Simulation summary

* ScSF in Pmmn: evGW@r2SCAN theoretical electronic band gap 4.60 eV
* AgCsTe in P-6m2: HSE theoretical electronic band gap 1.38 eV
* FeCo2Cu in P4/nmm: r²SCAN theoretical electronic band gap 0.00 eV
* Mg3Cd3Se5Te in P3m1: optB88-vdW theoretical electronic band gap 0.43 eV
* ordered Ba1.5Ca0.5LaN2 in Pm: BEEF-vdW theoretical electronic band gap 0.00 eV
* CaAu2Ga in P63/mmc: r²SCAN theoretical electronic band gap 0.00 eV
* Fe6CuBa7F34 in C2/m: HSE theoretical electronic band gap 4.52 eV
* Mg14MnZn in Amm2: r²SCAN theoretical electronic band gap 0.00 eV
* SnCaBa2Se4 in P2/m: HSE theoretical electronic band gap 2.13 eV
* BeCsP in P4/nmm: DD-r2SCANH theoretical electronic band gap 1.24 eV
* Ba2InAlO5 in Imma: HSE theoretical electronic band gap 3.33 eV
* CrGaBr2F in P4/mmm, spins alternating (110) planes: TASK theoretical electronic band gap 0.37 eV
* K5LaO4 in Immm: HSE theoretical electronic band gap 2.88 eV
* SnSi8C in R3m, -0.8% uniaxial strain parallel to [11-20]: GGA-PBEsol theoretical electronic band gap 0.00 eV
* C8H4N2 in P21/c: r²SCAN theoretical electronic band gap 3.60 eV
* Ru4TaZr5 in P4/mmm: r²SCAN theoretical electronic band gap 0.00 eV
* ordered AlP0.5As0.5 in P3m1, (0001) biaxial strain, ε∥ = +2.4%, ε⊥ = 0: HSE theoretical electronic band gap 2.39 eV
* Sc4O in Cmce: GGA-PBEsol theoretical electronic band gap 0.00 eV
* ordered Mg0.25Zn0.75Te in P-43m: GW (G₀W₀@HSE06) theoretical electronic band gap 2.78 eV; vs measured: Mg0.25Zn0.75Te (alloy, F-43m): band gap = 2.4 eV (UV-vis-NIR transmittance)
* La6RhIr in P-31c: r²SCAN theoretical electronic band gap 0.00 eV
* Al3B2P3As2 in R3m, +0.75% biaxial strain parallel to (0001): r²SCAN theoretical electronic band gap 0.82 eV
* Rb2SCl6 in Fm-3m, +1% uniaxial strain parallel to [111]: WC theoretical electronic band gap 2.15 eV
* C14H14N4O6 in P-1, at 1.5 GPa: RS-DDH theoretical electronic band gap 4.81 eV
* GeAt2 in P-3m1: HSE theoretical electronic band gap 1.77 eV